Nickel (Ni)'s electron affinity is 112 kJ/mol. The electron affinity of the silver (Ag) atom is 126 kJ/mol.